DFT results

- Cu$_{2}$(PO$_{4}$)F (space group C2/c, No. 15): r2SCAN Cu rms displacement from equilibrium along a, ⟨u_a²⟩^(1/2), at 298 K 0.080 Å, rms displacement u$_{rms}$ of Cu along [010] at T = 298 K 0.109 Å, rms displacement of Cu along c at 298 K 0.084 Å, P rms displacement from equilibrium along a, ⟨u_a²⟩^(1/2), at 298 K 0.065 Å, rms displacement u$_{rms}$ of P along [010] at T = 298 K 0.063 Å, rms displacement of P along c at 298 K 0.065 Å
- yttrium hypocarbide (space group P$\bar{3}$m1, No. 164): r²SCAN+rVV10 V/N 23 Å^3/atom; vs lab value: Y2C (R-3m): volume 22.71 Å³/atom (diffraction)
- AuScO$_{2}$ (space group R$\bar{3}$m, No. 166), temperature: 300: r2SCAN lattice thermal conductivity along [001] at 300 K obtained by solving the BTE with r2SCAN force constants 21.51 W m-1 K-1
- RhPt$_{2}$Ga$_{8}$ (space group C2/m, No. 12): r2SCAN Rh 4d contribution to N(E$_{F}$) in states per eV per Rh atom 0.56, Pt 5d contribution to N(E$_{F}$) in states per eV per Pt atom 0.19, Ga 4s contribution to N(E$_{F}$) in states per eV per Ga atom 0.060, Ga 4p contribution to N(E$_{F}$) in states per eV per Ga atom 0.22
- ordered HgTe$_{0.75}$Se$_{0.25}$ (space group Pmn2$_{1}$, No. 31), positive charge carriers (holes): HSE06 + SOC Seebeck coefficient α for a doping density of 1e+18/cm³ at 300 K -20 uV/K, Seebeck coefficient α for a doping density of 1e+19/cm³ at 300 K 142 uV/K, Seebeck coefficient α for a doping density of 1e+20/cm³ at 300 K 93 uV/K, Seebeck coefficient α for a doping density of 1e+21/cm³ at 300 K 21 uV/K
- ordered Sn$_{0.5}$Ge$_{0.5}$O$_{2}$ (space group Pmmm, No. 47), +4.5% [100] uniaxial strain, lateral dimensions fixed: rigid-ion Morse (force field) (remark: without LO-TO splitting) highest phonon wavenumber at q = 0 (without LO–TO splitting) 899 cm-1
- ZnTiN2 (space group I-42d), (102) surface, ending in ZnTiN2 over ZnTiN2, from the bulk band edges: r2SCAN CBM depth below vacuum 2.8 eV
- galena (lead monosulfide), temperature: 300, bands: hse06, carriers: holes, doping: 19: AMSET (r²SCAN's bands fitted to HSE06's, with spin-orbit coupling) Seebeck coefficient calculated with AMSET at 300 K and a hole concentration of 10¹⁹ cm⁻³ 115 uV/K, AMSET power factor S²σ at optimal hole doping at 300 K 20.0 μW/(cm K²), maximum p-type power factor along the best axis at 300 K from AMSET 20.0 μW/(cm K²), best-to-worst-axis S²σ ratio at 300 K from AMSET, at the hole concentration that maximises the best-axis S²σ 1.0, ZT_max (p-type, T = 300 K, κ$_{ph}$ assumed) 0.38
- P6/mmm YbSi2(11-21) on I4/mcm Ta2B(101): r²SCAN+rVV10 work of interfacial separation 3.93 J m-2, shortest interfacial contact distance 2.05 Å, contact potential difference (CPD) 1.23 eV
- Y$_{4}$SiSbSe$_{2}$ (space group P2/m, No. 10): r²SCAN+rVV10 density of states at the Fermi level with spin-orbit coupling 0.23 per eV per atom
- dicobalt boride (space group I4/mcm, No. 140): PBE a-axis lattice constant 4.952 Å, lattice parameter c 4.263 Å; vs lab value: a = 5.016, c = 4.221 Å (C16 type)
- Nb$_{14}$RhGa (space group Cmmm, No. 65): r2SCAN reflectivity at 450 nm 55 %, reflectivity at 550 nm 62 %, reflectivity at 633 nm 65 %, reflectivity at 650 nm 66 %
- trisodium niobate (space group C2/m, No. 12): r2SCAN compression modulus 75 GPa
- Cs3NaGe4 (space group Cmcm): r2SCAN Na-site V$_{zz}$ -2.05 ×10²¹ V/m², Na quadrupolar asymmetry parameter η$_{Q}$ 0.09, absolute value of eQV_zz/h at the sodium nucleus 5.15 MHz, Na NQR frequency ν$_{NQR}$ (highest line) 2.58 MHz
- Cu$_{6}$OF$_{11}$ (space group P1, No. 1): r2SCAN electron density-of-states effective mass 3.9 mₑ, effective DOS N$_{c}$ (T = 300 K) 1.9e+20 cm^-3, ΔE to next CB (same spin) 0.35 eV, effective hole mass 7.0 mₑ, effective hole mass for density of states calculations 5.7 mₑ, VB effective density of states at 300 K 3.4e+20 cm^-3
- TlAg$_{3}$F$_{7}$ (space group Cm, No. 8): r2SCAN magnetization M 0.1 Bohr magnetons per atom